{"compound": "orthorhombic PtRhCa2Ge4", "space_group": "Amm2", "method": "r²SCAN", "shear elastic modulus [GPa]": 31.7, "Young's modulus E [GPa]": 83.2, "Poisson ratio (ν)": 0.31, "mass per unit volume [g cm⁻³]": 7.23, "bulk modulus B [GPa]": 64.3, "universal anisotropy": 1.5}
{"compound": "YBO3", "space_group": "Cmcm", "method": "r²SCAN", "shear elastic modulus [GPa]": 102, "Young's modulus E [GPa]": 256, "Poisson ratio (ν)": 0.26, "mass per unit volume [g cm⁻³]": 4.50, "bulk modulus B [GPa]": 173, "universal anisotropy": 0.20, "measured": "YBO3 (monoclinic pseudo-vaterite, C2/c): bulk modulus 164 GPa (high-pressure powder XRD)"}
{"compound": "Ba2La3S6", "space_group": "C2/m", "method": "r2SCAN+rVV10", "shear elastic modulus [GPa]": 27.3, "Young's modulus E [GPa]": 69.5, "Poisson ratio (ν)": 0.27, "mass per unit volume [g cm⁻³]": 4.33, "bulk modulus B [GPa]": 51.1, "universal anisotropy": 0.93}
{"compound": "tetragonal AlGa2As3", "space_group": "I-4m2", "method": "r2SCAN+rVV10", "shear elastic modulus [GPa]": 47, "Young's modulus E [GPa]": 116}
{"compound": "tetragonal actinium oxybromide (AcOBr)", "space_group": "P4/nmm", "method": "r2SCAN+rVV10", "shear elastic modulus [GPa]": 34, "Young's modulus E [GPa]": 88}
{"compound": "orthorhombic AlLi5H8", "space_group": "Cmmm", "method": "r²SCAN", "shear elastic modulus [GPa]": 27, "Young's modulus E [GPa]": 63}
{"compound": "M-YTaO4", "space_group": "C2/c", "method": "r²SCAN", "shear elastic modulus [GPa]": 76.9, "Young's modulus E [GPa]": 199, "Poisson ratio (ν)": 0.30, "mass per unit volume [g cm⁻³]": 7.53, "bulk modulus B [GPa]": 161, "universal anisotropy": 0.30, "measured": "YTaO4 (P2/c): Young's modulus 182 GPa (film, nanoindentation); YTaO4 (phase not stated): density 7.5 g/cm³ (Nb-activated phosphor)"}
{"compound": "Ba3CoO5", "space_group": "I4/mcm", "method": "r2SCAN+U", "shear elastic modulus [GPa]": 38, "Young's modulus E [GPa]": 99}
{"compound": "orthorhombic CrY2SrN4", "space_group": "Cmcm", "method": "r²SCAN", "shear elastic modulus [GPa]": 78.7, "Young's modulus E [GPa]": 198, "Poisson ratio (ν)": 0.26, "mass per unit volume [g cm⁻³]": 5.25, "bulk modulus B [GPa]": 136, "universal anisotropy": 0.27}
{"compound": "monoclinic Hf5YN6", "space_group": "C2/m", "method": "r²SCAN", "shear elastic modulus [GPa]": 166, "Young's modulus E [GPa]": 410, "Poisson ratio (ν)": 0.24, "mass per unit volume [g cm⁻³]": 12.3, "bulk modulus B [GPa]": 261, "universal anisotropy": 0.30}
{"compound": "monoclinic HgBa2O2Br2", "space_group": "C2/m", "method": "r2SCAN+rVV10", "shear elastic modulus [GPa]": 16.7, "Young's modulus E [GPa]": 44.2, "Poisson ratio (ν)": 0.32, "mass per unit volume [g cm⁻³]": 6.10, "bulk modulus B [GPa]": 40.1, "universal anisotropy": 0.42}
{"compound": "Ba2Mn2P3H", "space_group": "Cmcm", "method": "r²SCAN", "shear elastic modulus [GPa]": 31, "Young's modulus E [GPa]": 76}